formula	space group	method	result	experiment
orthorhombic YAgGa2	Cmcm	r2SCAN	formation energy relative to the convex hull 62 meV per atom; cohesive energy E_c 3.69 eV/atom; total density of states (TDOS) at E_F 0.36 per eV per atom; band value of the electronic specific heat coefficient 3.40 mJ/(mol K²); ρ 7.22 g/cm³	-
monoclinic CuAg8Ga2	C2/m	r2SCAN	formation energy relative to the convex hull 66 meV per atom; cohesive energy E_c 2.92 eV/atom; total density of states (TDOS) at E_F 0.27 per eV per atom; band value of the electronic specific heat coefficient 6.9 mJ/(mol K²); ρ 9.74 g/cm³	-
tetragonal Y2CoInC	P4/mmm	r2SCAN	formation energy relative to the convex hull 89 meV per atom; cohesive energy E_c 5.02 eV/atom; total density of states (TDOS) at E_F 0.51 per eV per atom; band value of the electronic specific heat coefficient 6.05 mJ/(mol K²); ρ 6.21 g/cm³	-
ScRhPtCu	F-43m	r2SCAN	formation energy relative to the convex hull 92 meV per atom; cohesive energy E_c 5.46 eV/atom; total density of states (TDOS) at E_F 0.49 per eV per atom; band value of the electronic specific heat coefficient 4.64 mJ/(mol K²); ρ 11.33 g/cm³; formation energy with SOC -0.682 eV/atom	-
monoclinic Bi7Cu4S12	C2/m	r2SCAN	formation energy relative to the convex hull 40 meV per atom; cohesive energy E_c 3.25 eV/atom; total density of states (TDOS) at E_F 0.13 per eV per atom; band value of the electronic specific heat coefficient 7.4 mJ/(mol K²); ρ 6.51 g/cm³; formation energy with SOC -0.267 eV/atom	-
orthorhombic Zr2CoN	Cmcm	r2SCAN	formation energy relative to the convex hull 86 meV per atom; cohesive energy E_c 6.27 eV/atom; total density of states (TDOS) at E_F 0.41 per eV per atom; band value of the electronic specific heat coefficient 3.84 mJ/(mol K²); ρ 7.36 g/cm³	-
monoclinic Hf2TiNi2Pd2As4	Pm	r2SCAN	formation energy relative to the convex hull 13 meV per atom; cohesive energy E_c 5.02 eV/atom; total density of states (TDOS) at E_F 0.16 per eV per atom; band value of the electronic specific heat coefficient 4.3 mJ/(mol K²); ρ 9.46 g/cm³; formation energy with SOC -0.796 eV/atom	-
tetragonal Y2Ir3PdSi4	P-4m2	r2SCAN	formation energy relative to the convex hull 43 meV per atom; cohesive energy E_c 6.32 eV/atom; total density of states (TDOS) at E_F 0.42 per eV per atom; band value of the electronic specific heat coefficient 9.8 mJ/(mol K²); ρ 9.67 g/cm³; formation energy with SOC -1.076 eV/atom	-
La2ZnGa3Al4	P-4m2	r2SCAN	formation energy relative to the convex hull 26 meV per atom; cohesive energy E_c 3.74 eV/atom; total density of states (TDOS) at E_F 0.39 per eV per atom; band value of the electronic specific heat coefficient 9.2 mJ/(mol K²); ρ 5.39 g/cm³	-
tetragonal ScMgAu2	P4/mmm	r2SCAN	formation energy relative to the convex hull 30 meV per atom; cohesive energy E_c 3.90 eV/atom; total density of states (TDOS) at E_F 0.45 per eV per atom; band value of the electronic specific heat coefficient 4.24 mJ/(mol K²); ρ 10.37 g/cm³; formation energy with SOC -0.772 eV/atom	-
cubic V6CrSn	Pm-3	r2SCAN	formation energy relative to the convex hull 54 meV per atom; cohesive energy E_c 4.37 eV/atom; total density of states (TDOS) at E_F 0.47 per eV per atom; band value of the electronic specific heat coefficient 8.88 mJ/(mol K²); ρ 7.00 g/cm³; formation energy with SOC -0.020 eV/atom	-
monoclinic MgZn2Al6	C2/m	r2SCAN	formation energy relative to the convex hull 87 meV per atom; cohesive energy E_c 2.88 eV/atom; total density of states (TDOS) at E_F 0.36 per eV per atom; band value of the electronic specific heat coefficient 7.65 mJ/(mol K²); ρ 3.60 g/cm³	-
monoclinic CuSbSe2	Pm	r2SCAN+rVV10	formation energy relative to the convex hull 90 meV per atom; cohesive energy E_c 3.24 eV/atom; total density of states (TDOS) at E_F 0.03 per eV per atom; band value of the electronic specific heat coefficient 0.24 mJ/(mol K²); ρ 5.69 g/cm³; formation energy with SOC -0.153 eV/atom	CuSbSe2 (Pnma): formation enthalpy -0.2552 eV/atom (powder, 298 K, EMF)
SrZnGa2Sn	Imm2	r2SCAN	formation energy relative to the convex hull 35 meV per atom; cohesive energy E_c 2.85 eV/atom; total density of states (TDOS) at E_F 0.18 per eV per atom; band value of the electronic specific heat coefficient 2.15 mJ/(mol K²); ρ 6.02 g/cm³; formation energy with SOC -0.404 eV/atom	-
orthorhombic Na2In	C2221	r2SCAN	formation energy relative to the convex hull 0.0 meV per atom; cohesive energy E_c 1.70 eV/atom; total density of states (TDOS) at E_F 0.08 per eV per atom; band value of the electronic specific heat coefficient 0.54 mJ/(mol K²); ρ 3.04 g/cm³	-
NdCo9Si4	I4/mcm	r2SCAN	formation energy relative to the convex hull 0.0 meV per atom; total density of states (TDOS) at E_F 0.38 per eV per atom; band value of the electronic specific heat coefficient 12.3 mJ/(mol K²); ρ 7.63 g/cm³; net magnetisation without the 4f contribution 10.12 μB per formula unit	-
tetragonal CePt2Si2	P4/nmm	r2SCAN	formation energy relative to the convex hull 0.0 meV per atom; cohesive energy E_c 6.11 eV/atom; total density of states (TDOS) at E_F 0.59 per eV per atom; band value of the electronic specific heat coefficient 6.95 mJ/(mol K²); ρ 10.92 g/cm³; formation energy with SOC -1.168 eV/atom	Sommerfeld coefficient 120 mJ/(mol K²) (CaBe2Ge2 type, value reached near 2 K)
Co3InSn5	P6/mmm	r2SCAN	formation energy relative to the convex hull 147 meV per atom; cohesive energy E_c 3.51 eV/atom; total density of states (TDOS) at E_F 0.62 per eV per atom; band value of the electronic specific heat coefficient 13.23 mJ/(mol K²); ρ 7.93 g/cm³; formation energy with SOC 0.148 eV/atom	-
Zr6MoAg	I4/mmm	r2SCAN	formation energy relative to the convex hull 73 meV per atom; cohesive energy E_c 5.32 eV/atom; total density of states (TDOS) at E_F 1.00 per eV per atom; band value of the electronic specific heat coefficient 18.88 mJ/(mol K²); ρ 7.37 g/cm³	-
monoclinic Y6Zn2S	P21/c	r2SCAN	formation energy relative to the convex hull 35 meV per atom; cohesive energy E_c 4.06 eV/atom; total density of states (TDOS) at E_F 0.50 per eV per atom; band value of the electronic specific heat coefficient 10.71 mJ/(mol K²); ρ 4.76 g/cm³	-
monoclinic Sr2NiGa2	C2/m	r2SCAN	formation energy relative to the convex hull 75 meV per atom; cohesive energy E_c 3.16 eV/atom; total density of states (TDOS) at E_F 0.65 per eV per atom; band value of the electronic specific heat coefficient 7.70 mJ/(mol K²); ρ 4.94 g/cm³	-
tetragonal Ti4NiIr3	I4/mmm	r2SCAN	formation energy relative to the convex hull 47 meV per atom; cohesive energy E_c 6.39 eV/atom; total density of states (TDOS) at E_F 1.05 per eV per atom; band value of the electronic specific heat coefficient 19.84 mJ/(mol K²); ρ 11.81 g/cm³; formation energy with SOC -0.790 eV/atom	-
MoPd5Au4	P4/mmm	r2SCAN	formation energy relative to the convex hull 11 meV per atom; cohesive energy E_c 4.07 eV/atom; total density of states (TDOS) at E_F 0.53 per eV per atom; band value of the electronic specific heat coefficient 12.4 mJ/(mol K²); ρ 14.78 g/cm³; formation energy with SOC -0.097 eV/atom	-
tetragonal FrInSn	P4/nmm	r2SCAN	formation energy relative to the convex hull 0.0 meV per atom; total density of states (TDOS) at E_F 0.27 per eV per atom; band value of the electronic specific heat coefficient 1.95 mJ/(mol K²); ρ 6.34 g/cm³; formation energy with SOC -0.291 eV/atom	-